Calculated properties

r2SCAN gives trigonal Ru2NiAl3 in No. 164 (+4.5% biaxial strain in the (0001) plane) a lattice constant a of 4.353 Å, a lattice constant c of 4.976 Å, a density of 6.952 g/cm³, a mean distance to the nearest neighbour of 2.482 Å, a shortest distance from Ni to its first shell of neighbours of 2.488 Å and a longest distance from Ni to its first shell of neighbours of 2.656 Å.
r2SCAN predicts that Co3Pt4Ni in I4/mmm has a lattice constant a of 3.808 Å and a lattice constant c of 14.69 Å.
r2SCAN gives calcite-type InBO3 (+2% uniaxial strain along [1-100]) a lattice constant a of 4.916 Å, a lattice constant c of 15.39 Å, a density of 5.443 g/cm³, a mean distance to the nearest neighbour of 1.538 Å, a shortest distance from In to its first shell of neighbours of 2.166 Å and a longest distance from In to its first shell of neighbours of 2.194 Å. In the lab, unstrained InBO3 (G0_1 (calcite type), R-3c) shows a = 4.78, c = 15.49 Å.
r2SCAN gives hexagonal ordered Na0.5Li0.5O in No. 187 a lattice constant a of 3.527 Å, a lattice constant c of 4.049 Å, a density of 2.358 g/cm³ and a mean distance to the nearest neighbour of 1.923 Å.
r2SCAN predicts that orthorhombic V6AlSn in No. 38 has a lattice constant a of 4.330 Å, a lattice constant b of 5.934 Å, a lattice constant c of 8.987 Å, a density of 6.492 g/cm³ and a mean distance to the nearest neighbour of 2.563 Å.
r2SCAN gives NaBeSb in P63/mmc a lattice constant a of 4.160 Å and a lattice constant c of 9.269 Å. Experiment gives it a = 4.144, c = 9.32 Å (diffraction).
vdW-DF3-opt2 gives alpha-CdSO4 a lattice constant a of 6.569 Å, a lattice constant b of 4.708 Å and a lattice constant c of 4.751 Å. Experimentally, it has a = 6.558, b = 4.698, c = 4.719 Å (diffraction, on the paper's own axes).
r2SCAN gives BaCaN12 in Pm a lattice constant a of 5.420 Å, a lattice constant b of 4.048 Å, a lattice constant c of 9.480 Å, a density of 2.807 g/cm³, a mean distance to the nearest neighbour of 1.378 Å and a β of the conventional cell of 100.7 °.
r2SCAN gives C11b Cr2Al a lattice constant a of 2.929 Å, a lattice constant c of 8.636 Å, a density of 5.870 g/cm³, a mean distance to the nearest neighbour of 2.443 Å, a shortest distance from Al to its first shell of neighbours of 2.616 Å and a longest distance from Al to its first shell of neighbours of 2.929 Å. Experiment gives it a = 3.004, c = 8.646 Å (298 K) and a density of 5.633 g/cm³ (X-ray).
r2SCAN predicts that hexagonal VSe in No. 194 (-1.6% biaxial strain in the (0001) plane) (remark: not the ground state) has a lattice constant a of 3.728 Å, a lattice constant c of 6.278 Å, a density of 5.708 g/cm³, a mean distance to the nearest neighbour of 2.664 Å, a shortest distance from V to its first shell of neighbours of 2.664 Å and a longest distance from V to its first shell of neighbours of 3.139 Å. As measured, unstrained VSe (NiAs type, P63/mmc) has a = 3.66, c = 5.95 Å.
HSE06 gives orthorhombic ordered Ga0.25Al0.75Sb0.75As0.25 in No. 25 (-1.5% biaxial strain in the (100) plane) a lattice constant a of 4.320 Å, a lattice constant b of 8.433 Å, a lattice constant c of 5.939 Å, a density of 4.535 g/cm³, a mean distance to the nearest neighbour of 2.551 Å and a shortest distance from As to its first shell of neighbours of 2.456 Å.
r²SCAN+D3 gives TlAsSe2 in P21/c a lattice constant a of 6.271 Å, a lattice constant b of 23.760 Å, a lattice constant c of 12.475 Å and a cell angle β of 107.75 degrees.